With r²SCAN+U+rVV10, we obtain for molybdenum(III) chloride in #163 (at 300 K) a median mean free path of heat-carrying phonons of 22 nm, a v_median of heat-carrying phonons of 1.9 km s⁻¹ and a τ_median of heat-conducting phonons of 9.3 ps. Calculations on L12 Pd3Sn in #221 with RPBE yield a cell length a of 4.075 angstrom. As measured, it has a = 3.976 Å (single crystal, powder X-ray diffraction). With r2SCAN, we obtain for BaYGe4N7 in #186 a formation enthalpy of -0.72 eV per atom. Calculations on Sr3CoRuO6 in #15 with r²SCAN+U yield a C44 of 53.0 GPa, a C55 of 73.0 GPa, a C66 of 62.0 GPa, a C15 of 18.4 GPa, a C25 of -11.3 GPa and a C35 of -5.3 GPa.